Calculated properties

Calculations on marcasite FeTe<sub>2</sub> (space group Pnnm) with r²SCANh yield a spin contribution to the Fe magnetic moment of 0.00 Bohr magnetons.

Calculations on W on Hf's site next to Y on Hf's site in HfZrO4 (space group Pc) (an ordered alloy) with HSE yield an ε(0/+1) − E<sub>v</sub> of 3.25 eV, an E<sub>c</sub> − ε(0/+1) of 2.33 eV, an ε(-1/0) − E<sub>v</sub> of 3.67 eV, an E<sub>c</sub> − ε(-1/0) of 1.92 eV, an ε(-2/-1) − E<sub>v</sub> of 4.82 eV and an E<sub>c</sub> − ε(-2/-1) of 0.76 eV.

Calculations on MgCd<sub>2</sub>HgSe<sub>4</sub> (space group I-42m) with HSE yield a computed min. direct gap of 1.554 eV.

With r²SCAN+D3(BJ), we obtain for a sheet of Ti2CF2 (space group P-3m1) (1 layer) a DOS within ~0.2 eV of E<sub>F</sub> of 0.354 states/eV per atom.

As measured, CrBr3 (R-3) has a highest zone-centre phonon of 278 cm⁻¹ (rhombohedral BiI3 type, single crystal, Raman spectroscopy). With r²SCAN+U+rVV10, we obtain for rhombohedral CrBr<sub>3</sub> (remark: without LO-TO splitting) a top zone-centre optical mode of 306 cm-1.

With rSCAN, we obtain for Ge2SSe (space group P4/mmm) a volume per atom of 21.0 Å³ per atom.

Calculations on VFe<sub>2</sub>Ir (space group P4/mmm) with r²SCAN yield a volume scaling exponent of the magnetic moment of 1.39 and a K of 193 GPa.

With r²SCAN, we obtain for CaLa2HfP4 (space group P2/m) a density of electronic states at ε<sub>F</sub> of 0.11 per eV per atom.

With r²SCAN, we obtain for wurtzite-stannite Cu<sub>2</sub>ZnSnS<sub>4</sub> (-1.2% isotropic strain within the (010) plane) a ΔE vs. the undeformed cell of 2.525 meV per atom and an average in-plane stress (σ<sub>xx</sub> + σ<sub>yy</sub>)/2 (tensile > 0) of -1.674 GPa.

With MACE-MPA-0 (machine-learned potential), we obtain for Ti<sub>2</sub>NiPdGa<sub>2</sub> (space group P-6m2) (12 GPa) a volume per atom of 13.6 Å³ per atom.

With r²SCAN+U, we obtain for Fe<sub>2</sub>HfSnO<sub>6</sub> (space group P1) a Bader partial charge averaged over Fe sites of 1.45 e, a Bader partial charge averaged over Hf sites of 2.72 e, a Bader partial charge averaged over Sn sites of 2.58 e and a Bader partial charge averaged over O sites of -1.37 e.

With HSE, we obtain for AuRhO<sub>2</sub> (space group P6<sub>3</sub>/mmc) a computed bandgap of 1.73 eV.

Calculations on Mg<sub>8</sub>RhSn<sub>2</sub> (space group Immm) with r²SCAN yield a nearest-neighbour Mg–Rh distance of 2.59 Å, a shortest Mg–Mg bond length of 2.97 Å and a nearest-neighbour Mg–Sn distance of 2.98 Å.

With r²SCAN, we obtain for TaNb<sub>3</sub>Mo<sub>4</sub> (space group Pmmm) (+0.8% strain applied along the [010] axis) a lowest zone-center optical phonon frequency (negative if imaginary) of 92.38 cm-1.

Calculations on PbGa<sub>2</sub>O<sub>4</sub> (space group Ama2) with r²SCAN yield a computed dE_g/d ln V of 2.18 eV, a bandgap shift per unit pressure of -32.8 meV per GPa and a computed direct-gap volume deformation potential a<sub>V</sub> of 2.01 eV.

With r²SCAN+rVV10, we obtain for Hg<sub>2</sub>TaV<sub>2</sub>S<sub>6</sub> (space group P-1) a computed bandgap of 0.00 eV.

Calculations on GaSbO<sub>4</sub> (space group F-43m) with GGA-PBEsol yield a lowest zone-center optical phonon frequency (negative if imaginary) of -136.0 cm-1, a relative permittivity ε<sub>r</sub> (electronic contribution, averaged over directions) of 2.604, a polarization-averaged long-wavelength refractive index of 1.614 and a signed birefringence (n<sub>ε</sub> − n<sub>ω</sub>) of 0.000.

With r²SCAN+rVV10, we obtain for InSiTe<sub>3</sub> (space group P-31m) (at a temperature of 600 K) a median velocity of phonons carrying heat along the worst-conducting direction of 1.2 km s⁻¹ and a median relaxation time of heat-carrying phonons along the lowest-κ direction of 27 ps.

With PET-MAD-S 1.6 (machine-learned potential), we obtain for SrCaMgH<sub>6</sub> (space group P3m1) (remark: without LO-TO splitting) a top zone-centre optical mode of 1382 cm-1.

With r²SCAN, we obtain for LiAgC2 (space group P-6m2) an Ag 4d electron count per atom (filled states) of 9.7, an Ag 4d-band center vs. VBM (occupied states) of -3.00 eV, a C 2p electron count per atom (filled states) of 3.3 and a C 2p-band center vs. VBM (occupied states) of -2.92 eV.

With GGA-PBEsol, we obtain for V<sub>4</sub>AuAsN<sub>2</sub> (space group P-6m2) an elastic tensor component C<sub>33</sub> of 348.3 GPa, an elastic tensor component C<sub>44</sub> of 97.67 GPa, a ν (Hill average) of 0.314, a longitudinal wave velocity of the polycrystalline aggregate of 6.231 km s⁻¹, a transverse acoustic velocity v<sub>T</sub> in polycrystalline form of 3.244 km s⁻¹ and a Debye temperature (elastic) of 476.4 K.

Calculations on a-As<sub>11</sub>Se<sub>39</sub>Te<sub>50</sub> with r²SCAN+rVV10 (remark: a learned potential made the glass) yield a mass density ρ<sub>m</sub> of 5.22 g cm⁻³.

Calculations on Pt3Co on amorphous SiO2 with r²SCAN (remark: a learned potential made the glass) yield an effective work function of 5.08 eV, a separated-electrode WF of 5.37 eV and a work of separation with slabs frozen at the interface geometry of 0.373 J m-2.

With GGA-PBEsol, we obtain for ordered FeTe0.5Se0.5S (space group Pm, No. 6) (+3% biaxial strain in the (100) plane, other dimensions held) a ΔE vs. the undeformed cell of 26.60 meV per atom, an average in-plane stress (σ<sub>xx</sub> + σ<sub>yy</sub>)/2 (tensile > 0) of 8.589 GPa and a DOS within ~0.2 eV of E<sub>F</sub> of 0.348 states/eV per atom.